crystal & space group & case & theory & remark & result & experiment \\
\hline
Tl$_2$HgMnCl$_6$ & C2/m, No. 12 & - & HSE06 & - & calculated least direct gap 2.37 eV; calculated band gap with spin-orbit coupling 2.36 eV & - \\
BaTbNpO$_6$ & P$\bar{3}$1c, No. 163 & - & HSE06 & 4f levels left out & calculated least direct gap 3.23 eV; calculated band gap with spin-orbit coupling 2.85 eV; calculated least direct gap with spin-orbit coupling 2.88 eV & - \\
BaAl4Se7 & Pc & on the r2SCAN+rVV10 structure & an optimally tuned hybrid with spin-orbit coupling & - & calculated least direct gap 4.06 eV & - \\
GaSiAsTe & P3m1, No. 156 & - & HSE06 & - & calculated least direct gap 0.83 eV; calculated band gap with spin-orbit coupling 0.77 eV; calculated least direct gap with spin-orbit coupling 0.77 eV & - \\
wurtzite CuI & P6$_3$mc, No. 186 & - & HSE06 & - & calculated least direct gap 2.75 eV; calculated band gap with spin-orbit coupling 2.52 eV; calculated least direct gap with spin-orbit coupling 2.52 eV & CuI (F-43m): band gap 2.95 eV; CuI (sphalerite, F-43m): band gap 3.06 eV (298 K) \\
LiMnP & R-3m & - & HSE06 & - & calculated least direct gap 1.79 eV & - \\
ZnIrAsO$_6$ & P$\bar{3}$1c, No. 163 & - & HSE06 & - & calculated least direct gap 0.32 eV & - \\
NaScCr$_2$O$_8$·2H$_2$O & C2/c, No. 15 & - & HSE06 & - & calculated least direct gap 4.20 eV; calculated band gap with spin-orbit coupling 4.19 eV & - \\
Cs$_2$PCl$_7$ & Fm$\bar{3}$m, No. 225 & - & HSE06 & - & calculated least direct gap 2.35 eV; calculated band gap with spin-orbit coupling 1.85 eV & - \\
Rb3HgMn2Br9 & P-3m1 & - & r2SCAN+U+rVV10 & - & calculated least direct gap 1.37 eV; calculated band gap with spin-orbit coupling 1.28 eV & - \\
CdC$_4$O$_4$ & I4/mcm, No. 140 & - & HSE06 & - & calculated least direct gap 2.49 eV & - \\
Sr$_3$ZnNiO$_6$ & R$\bar{3}$c, No. 167 & - & HSE06 & - & calculated least direct gap 3.19 eV; calculated band gap with spin-orbit coupling 3.15 eV & - \\
Li5InO4 & P2/m & - & HSE06 & - & calculated least direct gap 5.19 eV; calculated band gap with spin-orbit coupling 4.99 eV & - \\
Ca$_7$H$_{12}$I$_2$ & P$\bar{6}$, No. 174 & - & HSE06 & - & calculated least direct gap 4.57 eV; calculated band gap with spin-orbit coupling 4.13 eV; calculated least direct gap with spin-orbit coupling 4.52 eV & - \\
Ba$_4$PbS$_5$ & I4, No. 79 & - & HSE06 & - & calculated least direct gap 3.31 eV; calculated band gap with spin-orbit coupling 3.00 eV; calculated least direct gap with spin-orbit coupling 3.00 eV & - \\
Nd(S$_2$O$_7$)(HSO$_4$) & P2$_1$/c, No. 14 & - & HSE06 & 4f levels left out & calculated least direct gap 7.52 eV & - \\
ordered Cs$_{0.5}$K$_{0.5}$TiBr$_4$ & P$\bar{1}$, No. 2 & - & HSE06 & - & calculated least direct gap 2.42 eV & - \\
Tl$_2$HgSiF$_6$ & C2/m, No. 12 & - & HSE06 & - & calculated least direct gap 4.30 eV; calculated band gap with spin-orbit coupling 3.16 eV; calculated least direct gap with spin-orbit coupling 3.91 eV & - \\
VTe$_4$ & P4/mcc, No. 124 & - & HSE06 & - & calculated least direct gap 0.64 eV; calculated band gap with spin-orbit coupling 0.26 eV & - \\
KFeCrV$_2$O$_8$(OH) & P2$_1$/m, No. 11 & - & HSE06 & - & calculated least direct gap 2.37 eV & - \\
Tl$_2$PtTe$_3$O$_{12}$ & R$\bar{3}$m, No. 166 & - & HSE06 & - & calculated least direct gap 3.10 eV; calculated band gap with spin-orbit coupling 3.03 eV; calculated least direct gap with spin-orbit coupling 3.05 eV & - \\
Ba$_4$TiAs$_4$ & P$\bar{4}$3n, No. 218 & - & HSE06 & - & calculated least direct gap 1.62 eV; calculated band gap with spin-orbit coupling 1.57 eV & - \\
PbMnPa$_2$O$_8$ & Cmmm, No. 65 & - & HSE06 & - & calculated least direct gap 1.19 eV; calculated band gap with spin-orbit coupling 0.60 eV & - \\
hexagonal perovskite Ba$_5$Nb$_4$O$_{15}$ & - & - & r²SCAN & - & calculated least direct gap 3.23 eV & smallest direct gap 3.9 eV (powder, diffuse reflectance) \\
cubic perovskite RbCoF$_3$ & - & - & PBE0 & - & calculated least direct gap 5.95 eV & - \\
Na$_{12}$Li$_4$In$_4$GeTe$_{12}$ & I23, No. 197 & - & HSE06 & - & calculated least direct gap 1.92 eV; density 4.00 g/cm³ & - \\
C$_9$H$_8$Br$_2$O & P2$_1$/c, No. 14 & - & HSE06 & - & calculated least direct gap 5.00 eV; calculated band gap with spin-orbit coupling 4.77 eV & - \\
Ga$_2$SnO$_4$F$_2$ & Pnma, No. 62 & - & HSE06 & - & calculated least direct gap 4.11 eV; calculated band gap with spin-orbit coupling 4.12 eV; density 5.45 g/cm³; energy above competing phases 53 meV/atom & - \\
SrIr2P2 & P3221 & - & HSE06 & - & calculated least direct gap 0.62 eV; calculated band gap with spin-orbit coupling 0.51 eV; calculated least direct gap with spin-orbit coupling 0.52 eV & - \\
SrPdF$_4$ & Fddd, No. 70 & - & r²SCAN & - & calculated least direct gap 1.50 eV & - \\
BaAlH$_5$ & Pmn2$_1$, No. 31 & - & HSE06 & - & calculated least direct gap 4.48 eV; calculated band gap with spin-orbit coupling 4.11 eV & - \\
cristobalite-type BPO$_4$ & I$\bar{4}$, No. 82 & - & HSE06 & - & calculated least direct gap 9.90 eV & - \\